First-principles data

Formula  Space group  System  Functional  Remark  Result  observed
Ti<sub>3</sub>Pd<sub>4</sub>Zn<sub>2</sub>  C2/m  -  r2SCAN  -  Bader partial charge averaged over Ti sites 1.29 e; Bader partial charge averaged over Pd sites -0.95 e; Bader partial charge averaged over Zn sites -0.03 e  -
AgMnIn<sub>4</sub>S<sub>8</sub>  R3m  300 K  r2SCAN  -  3rd-order/2nd-order force ratio in percent for thermal displacements with classical statistics 21; four-phonon share of heat-carrying phonon scattering in per cent 11; wave-like tunneling share of κ<sub>L</sub> in percent 11  -
Sn<sub>3</sub>BiTe<sub>4</sub>(10-10) surface  R-3m  film thickness 5.3 Å  r2SCAN  -  work function φ 3.88 eV  -
Y4GaSnN  Cmcm  -  r2SCAN  -  elastic constant C<sub>11</sub> 163 GPa; elastic constant C<sub>12</sub> 38.7 GPa; elastic constant C<sub>13</sub> 42.5 GPa; elastic constant C<sub>22</sub> 140 GPa; elastic constant C<sub>23</sub> 38.1 GPa; elastic constant C<sub>33</sub> 164 GPa  -
LiAgSnBr<sub>4</sub>  Imma  -  r2SCAN+rVV10  -  principal EFG component V<sub>zz</sub> at the Li site -0.045 ×10²¹ V/m²; EFG asymmetry (Li) 0.52; absolute value of the nuclear quadrupole coupling constant of lithium 0.044 MHz; highest ν<sub>NQR</sub>(Li) 0.023 MHz; principal EFG component V<sub>zz</sub> at the Ag site 3.18 ×10²¹ V/m²; EFG asymmetry (Ag) 0.16  -
V<sub>2</sub>CrGaO<sub>6</sub>  R3  neutral vanadium self-interstitial, 40 atoms per supercell  HSE06  doubtful  computed widest DOS gap near the Fermi level E<sub>F</sub> 0.564 eV  -
SrCaSn<sub>2</sub>O<sub>6</sub>(100) surface  Pmn2<sub>1</sub>  outermost layer SrCaO<sub>2</sub>, subsurface 2 O, from the bulk band edges  r2SCAN  -  CBM depth below vacuum 1.82 eV  -
Mg<sub>9</sub>In<sub>2</sub>Ga  P4/mmm  -  r2SCAN  -  number of 4p electrons per gallium atom in filled states 3.6; Ga 4p-band center vs. E<sub>F</sub> (occupied states) -2.43 eV  -
SiO<sub>2</sub> (silica)  Cmcm  -  r2SCAN  has imaginary modes; without LO-TO splitting  highest optical phonon frequency at Γ 1266 1/cm  SiO2 (rutile (stishovite), P42/mnm): highest zone-centre phonon 967 cm⁻¹ (Raman scattering)
NaSrBO<sub>3</sub> (sodium strontium orthoborate)  P2<sub>1</sub>/c  (001)-oriented surface, outermost layer Na, subsurface O  r2SCAN  -  displacement of surface sodium atoms away from the middle of the slab -0.14 Å  -
ZnAs<sub>2</sub> (zinc diarsenide)  Pna2<sub>1</sub>  at the lattice parameters of ZnP<sub>2</sub>  PBEsol  -  minimum optical phonon frequency ω<sub>min</sub> at the Γ point (imaginary modes negative) 29.68 1/cm  -
Sc4GeSe2S  P2/m  -  r2SCAN  -  elastic constant C<sub>11</sub> 161 GPa; elastic constant C<sub>12</sub> 45.2 GPa; elastic constant C<sub>13</sub> 55.4 GPa; elastic constant C<sub>22</sub> 161 GPa; elastic constant C<sub>23</sub> 57.5 GPa; elastic constant C<sub>33</sub> 149 GPa  -